formula; space group; case; functional; remark; result; observed
KBaNb2O6; No. 225; -; r2SCAN; -; "density 5.73 g/cm³; energy above competing phases -3 meV/atom; cohesive energy 6.26 eV/atom; states at Fermi level 0.19 per eV per atom"; -
CaRhBi; Pnma; -; HSE06; -; calculated band gap 0.00 eV; -
CmNiSi3; I4mm; interstitial H; r2SCAN; -; "binding energy of one added H atom -0.93 eV; volume that one added H atom takes up 4.6 Å³; change of the cell's net moment with one H atom added 0.03 μB"; -
Ac4As3Br; No. 221; -; r²SCAN+rVV10; -; "density 7.79 g/cm³; energy above competing phases 53 meV/atom; cohesive energy 4.98 eV/atom; states at Fermi level 0.33 per eV per atom"; -
zinc-blende aluminum arsenide; -; -1% uniaxial strain along [001]; r2SCAN; -; volume 22.8 Å³/atom; unstrained AlAs (F-43m): volume = 22.67 Å³/atom (diffraction)
BeZnS2; No. 156; +2% uniaxial strain along [0001]; PBEsol; -; "elastic constant C13 39.18 GPa; elastic constant C33 182.6 GPa; elastic constant C44 37.77 GPa; energy relative to the unstrained cell 3.305 meV/atom; uniaxial stress, positive in tension 3.373 GPa; Poisson's ratio (Hill average) 0.266"; -
rock-salt ScBi; Fm-3m; -; PBEsol; doubtful: the k-mesh, or the interpolation on it, may be too coarse; "mean linear thermal expansion coefficient at 300 K 12.22 10⁻⁶/K; mean Grüneisen parameter at 300 K 1.555"; -
YAsS; No. 129; -; r2SCAN; -; "width of the hyperbolic range of photon energy 0.93 eV; chroma C* 27; lightness L* 73; redness a* 9; yellowness b* 26; least plasma energy over polarisations 0.38 eV"; -
Ba5NiZn2; No. 69; -; r2SCAN; -; "density 4.67 g/cm³; cohesive energy 2.26 eV/atom; states at Fermi level 0.78 per eV per atom"; -
KBiCu2O4; No. 123; -; r²SCAN+rVV10; -; "shear modulus 57.9 GPa; Young's modulus 145 GPa"; -
BeB2; Cmcm; -; r2SCAN; -; energy of formation -0.11 eV/atom; BeB2 (phase not stated): formation enthalpy = -15.5 kcal/mol (298 K)
B2AsBi; No. 115; on the lattice of B2AsSb; PBEsol; -; calculated band gap 0.25 eV; -
SrCdBiH; No. 156; -; r2SCAN; -; energy of formation -0.55 eV/atom; -
TaPt2Al; No. 123; -; r2SCAN; -; "density of states within about 0.2 eV of the Fermi level 0.602 states/eV per atom; mean Fermi velocity 4.927 10⁵ m/s; shear modulus (Hill average) 62.23 GPa; Young's modulus (Hill average) 171.4 GPa; elastic constant C11 264.0 GPa; elastic constant C12 206.9 GPa"; -
cubic strontium fluoride; No. 225; -; PBEsol; -; "shear modulus (Hill average) 34.49 GPa; Young's modulus (Hill average) 89.44 GPa; elastic constant C11 125.2 GPa; elastic constant C12 47.29 GPa; elastic constant C44 31.82 GPa"; shear modulus = 35 GPa, Young's modulus = 89 GPa, C11 = 124.6 GPa (single crystal, 300 K), C12 = 44.6 GPa (single crystal, 298 K, adiabatic), C44 = 31.28 GPa (fluorite, single crystal, 300 K, ultrasonic)
NaAu (sodium auride); No. 227; -; r2SCAN; -; "density 9.27 g/cm³; cohesive energy 2.56 eV/atom; states at Fermi level 0.29 per eV per atom"; -